According to DFT (PBEsol), InAg6Li (Fm-3m, #225) has a net spin moment of 0.00 μB/atom.

According to a learned potential, quasi-harmonic to first order, on a structure that the potential relaxed and DFT didn't, Y3Tc (Pnma) has an average linear thermal expansion coefficient at 300 K (machine-learning potential) of 8.7 ppm/°C, a linear thermal expansivity α averaged over 300–1000 K with a machine-learned force field of 8.9 ppm/°C, a Grüneisen γ (300 K, ML potential) of 1.08, an α_V K_T (300 K, ML potential) of 1.62 MPa/K, an a-axis CTE at 300 K (MLIP) of 13.8 ppm/°C and an α_b (300 K, MLIP) of 13.8 ppm/°C.

According to GW (G0W0@PBE), cubic CdS (F-43m, #216) (under biaxial strain of +4.5% in the (001) plane) has a calculated minimum vertical band gap of 1.666 eV. In the lab, unstrained CdS (zincblende, F-43m) shows a band gap of 2.4 eV (300 K, direct).

According to r2SCAN meta-GGA, Zn2MgLa2 (P4/mbm, #127) (spin-unpolarized) has a mean atomic volume of 27.0 Å³/atom.

At the r2SCAN meta-GGA level, Be3Ni2Sc (P6/mmm, #191) shows a D_calc of 4.71 g/cm^3, an E_compound − E_competing phases of -29 meV per atom, an atomisation energy per atom of 4.53 eV atom⁻¹ and a total DOS at the Fermi energy of 0.49 per eV per atom.

According to r²SCAN+rVV10 with independent particles and HSE06's gap, K2P2S6 (Immm, #71) has an independent-particle electronic dielectric constant of 4.44, a variation of the optical absorption onset with polarisation of 0.37 eV, a photovoltaic efficiency limit for an absorber thickness of 500 nm of 6.1 % and an absorption coefficient at 589 nm of 0.00 per μm.

According to PET-MAD-S 1.6 (machine-learned potential), body-centered cubic Mo (uniaxial strain ε = +3% along [111]) has a mean atomic volume of 16.0 Å³/atom. In experiments on unstrained Mo (Im-3m), the volume is 15.58 Å³/atom (diffraction).

According to DFT (PBEsol), ZnO (F-43m, #216) has a mean atomic volume of 11.8 Å³/atom. In experiments on ZnO (P63mc), the volume is 11.90 Å³/atom (293 K, diffraction).

At the DFT (PBEsol) level, La3SnC (Pm-3m) shows an ω_log of 12.1 meV, a London penetration depth λ_L in the clean limit of 94 nm, a superconducting coherence length in the clean limit of 52 nm, a relative width of the superconducting gap distribution on the Fermi surface of 88 % and a λ⟨ω²⟩ of 333 meV².

According to DFT (PBE), VEuO3 (Pm-3m, #221) has an enthalpy of formation of -2.76 eV atom⁻¹.

At the VASP (PBEsol) level, Nb-doped MoSe2 (10^19.4 cm⁻³) grown at 1100 °C with an anion share of 0.7 shows a common logarithm of the number of holes per cubic centimeter of 18.96, an acceptor binding energy of 0.0840 eV, a common logarithm of the solubility per cubic centimeter of 21.17 and a supersaturation expressed as a chemical potential difference of -1.00 eV.

According to rev-vdW-DF2, Ta3I7 (Pa-3, #205) (spin-unpolarized) has a D_calc of 6.86 g/cm^3. As measured, Ta3I7 (Cmce) has a density of 6.85 g/cm³.